Simulation summary

Compound  Space group  System  Functional  Remark  Result  experiment
LaNi3Ge2  P63/mmc  -  r2SCAN, from the Fermi surface  -  mean plasma frequency 4.65 eV  -
CdZnSi2As4  I-4  carriers: holes  full matrix elements in PBEsol, on HSE06's bands  -  μh from full matrix elements 370 cm²/(V s)  -
perovskite RbYbF3  -  -  DFT-r2SCAN  -  volume-normalized absorption cross section of a small nanosphere in water (400–700 nm) 4.1 μm²/μm³; volume-normalized absorption cross section of a small nanosphere in water (700–1350 nm) 1.4 μm²/μm³  -
PrMgSi2  I41/amd  -  DFT-r2SCAN  -  R at λ = 450 nm 51 %; R at λ = 550 nm 52 %; R at λ = 633 nm 52 %; R at λ = 650 nm 52 %  -
Ge13Se52Te35 glass  -  -  r2SCAN with HSE06's shift  a learned potential made the glass  n(1550 nm) 3.249  -
CaYCuGa  F-43m  -  PBEsol+SOC  -  mean atomic volume 21.6 Å³ per atom  -
LaSn  Cmcm  -  SG4  -  calculated bandgap energy 0.00 eV  -
TaW5Mo3  P-1  neutral Mo vacancy (site 1 of 4), 36-atom cell, from the pure elements  DFT-r2SCAN  -  energy of formation 4.19 eV  -
FeCo5  C2/m  -  DFT-r2SCAN  -  saturation magnetization 2.17 T; spin polarization P at the Fermi energy -65 %  -
1L-GaS/1L-BiOI  -  -  HSE06 with r2SCAN's spin-orbit shift  -  calculated Eg(BiOI) 2.01 eV; calculated Eg(GaS) 3.30 eV  -
scheelite-type CaMoO4  I41/a  +6.75% shear strain between [110] and [001]  ωB97X  -  calculated bandgap energy 10.19 eV  unstrained CaMoO4 (tetragonal scheelite, I41/a): band gap = 4.5 eV (single crystal, optical absorption)
Eu3MgTa2O9  P-3m1  -  DFT-r2SCAN  -  formation energy relative to the convex hull 4 meV atom⁻¹; E_coh per atom 6.58 eV per atom; ρ 8.56 g/cm3; heat of formation with spin-orbit effects included -3.255 eV per atom  -